Calculated properties

cubic NaMgF3 by HSE06, of the electrons alone, at long wavelengths → birefringence 0.000, refractive index 1.350; vs experiment: NaMgF3 (Pnma): refractive index 1.364 (at 589 nm, 298 K, mean refractive index in sodium light); NaMgF3 (neighborite, Pnma): size of the birefringence 0.003 (at 589 nm)
TlPrTe2 (R-3m, No. 166) by r²SCAN+rVV10 → energy of formation -1.3 eV/atom